First-principles data

Formula & Space group & Case & Functional & Remark & Result & lab value \\
\hline
HgAg2SiS4 & I-42m & vacant silicon site (VSi), growth conditions giving the lowest defect formation energy & r2SCAN with HSE06 band edges & - & defect formation energy E^f for a mid-gap Fermi level 2.08 eV & - \\
alpha-O & C2/m & - & LDA & doubtful & orientationally averaged effective hole mass (harmonic average) 5.353 mₑ & - \\
chalcopyrite GaCuS2 & - & - & TASK & - & calculated electronic band gap 1.90 eV & band gap = 2.4 eV (chalcopyrite) \\
lithium lead tantalum oxide Li2PbTa2O7 & I4/mmm & - & r2SCAN & - & effective mass of electrons in the (001) plane 0.32 mₑ & - \\
lanthanum ruthenium telluride La5RuTe2 & Pbam & - & r2SCAN+rVV10 & - & C_abs/V of a small sphere in water (400–700 nm) 22 μm²/μm³; C_abs/V of a small sphere in water (700–1350 nm) 7.1 μm²/μm³ & - \\
Ta2NbRh9 & P4/mmm & - & r2SCAN & - & average interband contribution to Im(ε) in the 800–2500 nm range 31 & - \\
Au-Ag-In compound Au2AgIn & P4/mmm & - & PBEsol & - & frequency of the lowest Γ-point optical mode (negative values denote imaginary frequencies) 60.82 cm^-1 & - \\
cadmium beryllium sulfide Cd4BeS5 & I-4 & - & r2SCAN & - & E_form -0.87 eV/atom & - \\
C3H20N4S10 & Fmm2 & under 1.5 GPa & rVV10 & - & mean atomic volume 12.5 Å³/atom & - \\
monoclinic Cu2SiS3 & - & antisite copper on the silicon sublattice (CuSi) & HSE06 & further charges may be stable & transition level ε(1-/2-) measured from the VBM 1.02 eV; transition level ε(1-/2-) measured down from the CBM 1.44 eV; transition level ε(2-/3-) measured from the VBM 1.95 eV; transition level ε(2-/3-) measured down from the CBM 0.51 eV & - \\
AlBO3 & C2/c & - & r2SCAN & - & mean atomic volume 7.5 Å³/atom & AlBO3 (R-3c): volume = 7.91 Å³/atom (diffraction) \\
barium strontium arsenide Ba2SrAs2 & P-3m1 & -1.5% biaxial strain parallel to (0001) & r2SCAN & - & E(ε) − E(0) 2.684 meV/atom; average in-plane stress (tensile positive) -0.733 GPa & - \\
Sr2(CN2)Cl2 & C2/m & - & r2SCAN & without LO-TO splitting & highest optical phonon frequency at Γ 2038 cm^-1 & - \\
Mo2NiPt & Pmmn & - & r2SCAN & - & reflectivity (450 nm) 62 %; reflectivity (550 nm) 60 %; reflectivity (633 nm) 59 %; reflectivity (650 nm) 60 % & - \\
CaZrB2O6 & R-3 & - & r2SCAN shifted to the HSE06 gap & - & index of refraction at 589 nm for light polarized perpendicular to the c-axis 1.82; refractive index n in the crystallographic c direction at λ = 589 nm 1.74 & - \\
KAl2NbO6 & R3 & - & PBEsol & - & B0 153 GPa & - \\